{"compound": "quadruple perovskite TmCu3Mn4O12", "method": "r²SCAN+U", "unscreened plasma energy of free electrons [eV]": 2.06, "sunlight absorbed by an opaque piece [%]": 75, "daylight through a 10 nm film [%]": 66, "mean interband ε2 from 800 to 2500 nm": 1.9}
{"compound": "ordered FeTe0.25Se0.75", "space_group": "Amm2", "system": "at T = 300 K", "method": "r²SCAN+rVV10", "median free path (heat carriers) [nm]": 42, "median speed (heat carriers) [km/s]": 1.7, "median lifetime (heat carriers) [ps]": 24}
{"compound": "LuFe2O5", "space_group": "P21/c", "method": "r²SCAN+U", "volume [Å³/atom]": 10.9}
{"compound": "UCr2Al20", "space_group": "Fd-3m", "method": "r2SCAN", "net moment [μB/atom]": 0.25}
{"compound": "CoMnB2O5", "space_group": "P-1", "method": "r²SCAN+U", "field gradient Vzz (Co) [×10²¹ V/m²]": 8.86, "field gradient's asymmetry (Co)": 0.78, "quadrupole coupling size (Co) [MHz]": 90.0, "highest NQR line (Co) [MHz]": 18.0, "field gradient Vzz (Mn) [×10²¹ V/m²]": 2.35, "field gradient's asymmetry (Mn)": 0.29}
{"compound": "YMoSbO7", "space_group": "C2/c", "method": "r²SCAN+rVV10", "net moment [μB/atom]": 0.00}
{"compound": "K3Ag3As2", "space_group": "R-3m", "system": "holes", "method": "HSE06 + SOC", "highest power factor over relaxation time (with a coefficient of at least 100 microvolt per K, 300 K) [×10¹⁰ W/(m K² s)]": 5.5}
{"compound": "Rb2Cu3PdF12", "space_group": "R-3m", "method": "r2SCAN", "electron density of states mass [m_e]": 7.9, "effective density of conduction states at 300 K [per cm³]": 5.6e+20, "distance to the next conduction band of its spin [eV]": 0.01, "hole mass [m_e]": 14, "hole density of states mass [m_e]": 16, "effective density of valence states at 300 K [per cm³]": 1.6e+21}
{"compound": "Gd2Ni2In", "space_group": "Cmmm", "method": "r2SCAN", "mean Bader charge (Gd) [e]": 1.39, "mean Bader charge (Ni) [e]": -0.97, "mean Bader charge (In) [e]": -0.83}
{"compound": "La2Cu3In", "space_group": "Fmmm", "method": "r2SCAN", "electrons per atom (filled shells, La 5d)": 2.2, "band centre from the Fermi level (filled shells, La 5d) [eV]": -2.06, "electrons per atom (filled shells, La 4f)": 0.2, "band centre from the Fermi level (filled shells, La 4f) [eV]": -1.51, "electrons per atom (filled shells, Cu 3d)": 9.7, "band centre from the Fermi level (filled shells, Cu 3d) [eV]": -3.02}
{"compound": "half-Heusler TiRhSb", "space_group": "F-43m", "method": "r2SCAN", "mean on site force constant (Ti) [N/m]": 152, "mean on site force constant (Rh) [N/m]": 199, "mean on site force constant (Sb) [N/m]": 199}
{"compound": "Rb2BiPuO6", "space_group": "Fm-3m", "method": "r²SCAN shifted to the HSE06 gap", "refractive index at long wavelengths": 2.58, "electronic permittivity": 6.65, "refractive index at 589 nm": 2.99, "onset of direct absorption at 1 per μm [eV]": 2.34, "calculated onset above band gap [eV]": 0.26, "onset of direct absorption at 10 per μm [eV]": 2.80}
{"compound": "MgZnTeSe", "space_group": "R3m", "method": "r²SCAN+rVV10", "bulk over shear modulus": 2.55, "longitudinal sound speed [km/s]": 4.14, "transverse sound speed [km/s]": 2.10, "mean sound speed [km/s]": 2.35, "Debye temperature [K]": 233, "minimum lattice thermal conductivity [W/(m K)]": 0.51}
{"compound": "K2P2S6", "space_group": "Immm", "method": "r²SCAN+rVV10", "volume [Å³/atom]": 25.2}
{"compound": "(101) RuSb surface", "space_group": "Pnma", "method": "r2SCAN", "surface energy [J/m2]": 1.34}
{"compound": "F-43m InP(110) on F-43m BeTe(110)", "method": "r²SCAN+rVV10", "valence offset (film less substrate) [eV]": -0.19}
{"compound": "AuIrF6", "space_group": "P-1", "method": "r²SCAN+rVV10", "isochoric specific heat at 298 K [J/(g K)]": 0.330}
{"compound": "La2NiGaSi2", "space_group": "Imm2", "system": "compare: mixture", "method": "PBEsol against the same mixture relaxed again", "energy in PBEsol above the mixture of its competing phases [meV per atom]": 36}
{"compound": "Gd2CuO4", "space_group": "Cmce", "system": "at T = 300 K", "method": "r2SCAN", "cubic forces at classical thermal displacements percent of harmonic": 16, "four phonon percent of heat carrying phonons scattering": 11, "tunnelling percent of conductivity": 6}
{"compound": "alpha-quartz GeO2", "method": "MACE-MPA-0 (a learned potential that was trained on PBE), at its own relaxed structure and not DFT's", "energy of formation [eV/atom]": -1.55, "experiment": "formation enthalpy = -132.58 kcal/mol, or -1.9164 eV/atom (hexagonal, 298 K, fluorine bomb calorimetry)"}
{"compound": "C10H7F2MnO2", "space_group": "P-1", "method": "r²SCAN+rVV10", "energy above hull [meV/atom]": 432, "cohesive energy [eV/atom]": 5.05, "density [g/cm³]": 1.87}
{"compound": "beta-MgMoO4", "system": "point defect Co_Mg (site 2 of 2), 1 of 8 replaced", "method": "HSE06", "calculated widest gap near the Fermi level [eV]": 4.289, "calculated gap between filled and empty levels [eV]": 4.289, "net spin moment of the cell [μB]": 3, "largest spin moment on one atom [μB]": 2.702, "experiment": "MgMoO4 (C2/m): optical gap = 4.97 eV (the energy at which the edge's Urbach tails converge, from 100 to 500 K, by optical absorption, on a single crystal)"}
{"compound": "Zr2NbB6", "space_group": "P6/mmm", "method": "r2SCAN", "remark": "metallic, and in good metals electrons carry most of the heat", "electronic thermal conductivity by Wiedemann Franz at 300 K (PBEsol) [W/(m K)]": 120, "bulk over shear modulus": 1.16, "longitudinal sound speed [km/s]": 9.37, "transverse sound speed [km/s]": 5.93, "mean sound speed [km/s]": 6.52, "Debye temperature [K]": 904, "minimum lattice thermal conductivity [W/(m K)]": 2.6}
{"compound": "Na3Ce2NpN6", "space_group": "C2/m", "method": "r2SCAN", "r2SCAN gap without the coupling [eV]": 1.04}